DFT results

Crystal & Space group & System & Functional & Average volume per atom [Å^3/atom] & experiment \\
\hline
Al4SnC2Se & P-6m2, hexagonal & - & DFT-r2SCAN & 14 & - \\
Y3Rh2NiIn3 & P-62m, hexagonal & - & PET-OMat-S (machine-learned potential) & 21 & - \\
Rb3TlNa2Li2Te4 & Fmm2, orthorhombic & - & PET-OMat-S (machine-learned potential) & 35 & - \\
calcite calcium carbonate & R-3c, rhombohedral & P = 8 GPa & MS0 & 11 & CaCO3 (R-3c) at ambient pressure: volume = 12.25 Å³/atom (297 K, diffraction) \\
PtInGa & P4/nmm, tetragonal & - & DFT-r2SCAN & 20 & - \\
MgV2S4 & Fd-3m, cubic & - & DFT-PBEsol & 19 & - \\
Sr3Fe3TaSi2O14 & P321 & - & r²SCAN+U & 13 & - \\
Zr4MoGa3 & I4/mcm & at 16 GPa & HSE12s & 17 & - \\
YLu3O8 & Cm, monoclinic & - & MACE-MPA-0 (machine-learned potential) & 12 & - \\
YTiN2 & R-3m & - & DFT-r2SCAN & 12 & - \\
Hf2ZrW3N6 & P-62m & - & DFT-PBEsol & 11 & - \\
Sc4AlSnN2 & P-6m2, hexagonal & - & DFT-r2SCAN & 17 & - \\
ordered KTe0.5S1.5 & Cc, monoclinic & - & PET-OMAD-S (machine-learned potential) & 30 & KTe0.5S1.5 (P21/c): volume = 31.75 Å³/atom (293 K, diffraction) \\
Pt2SiGe2 & Cm, monoclinic & - & BEEF-vdW & 19 & - \\
Tl2VCl6 & I4/mmm, tetragonal & - & r²SCAN+U+rVV10 & 25 & - \\
EuAgW2O8 & C2/m & - & DFT-r2SCAN & 13 & - \\
Mg3Ni7As4 & C2/m, monoclinic & - & DFT-r2SCAN & 14 & - \\
KBe4As3 & P4/mmm & - & DFT-PBEsol & 17 & - \\
BaSr2Pt2 & P4/mbm, tetragonal & - & DFT-r2SCAN & 30 & - \\
MgCo2Be8Si & P3m1, trigonal & - & DFT-r2SCAN & 9 & - \\
HfZnGaAl & Pmmm, orthorhombic & - & DFT-r2SCAN & 16 & - \\
Sr2PdO4 & Cmmm, orthorhombic & - & r²SCAN+D3(BJ) & 17 & - \\
Cs3GaSe3 & P2_1/c, monoclinic & - & r²SCAN+rVV10 & 37 & - \\
EuZnSi & P6_3/mmc, hexagonal & - & DFT-r2SCAN & 22 & volume = 23.02 Å³/atom (diffraction) \\
Ta2VN3 & Cm, monoclinic & - & r²SCAN+SOC & 10 & - \\
half-Heusler MgCuSb & F-43m, cubic & (001) in-plane biaxial strain of +1.5% & LAK & 21 & unstrained MgCuSb (F-43m): volume = 19.55 Å³/atom (diffraction) \\
IrSbTe & P2_13, cubic & - & DFT-r2SCAN & 22 & - \\
rock-salt SnTe & Fm-3m & +1% uniaxial strain along [111] & DFT (LDA) & 31 & unstrained SnTe (Fm-3m): volume = 31.45 Å³/atom (diffraction) \\
SrPtNi & Imma & - & HISS & 18 & - \\
Y2GaBi & Cmcm & - & r²SCAN+rVV10 & 28 & - \\
MgSnF6 (magnesium hexafluorostannate) & P4/mmm, tetragonal & P4/mmm-ordered, unlike-pair fraction 33% & DFT-PBEsol & 17 & - \\
Eu3Mg5Si5 & Pnma & - & DFT-r2SCAN & 22 & - \\